Computed values

formula	symmetry	case	theory	V/N [A^3/atom]	experiment
LaZnSi	I4$_{1}$md	-	HSE03	22.6	-
ZnHgS$_{2}$	Pmn2$_{1}$	(001) in-plane biaxial strain of -0.75%	PET-OMAD-S (machine-learned potential)	23.1	-
BaLaGaO$_{4}$	Cmc2$_{1}$	-	HSE	14.5	BaLaGaO4 (P212121): volume = 15.42 Å³/atom (diffraction)
InMnGaF$_{6}$	P312	(0001) in-plane biaxial strain of -3%	PET-OMat-S (machine-learned potential)	16.9	-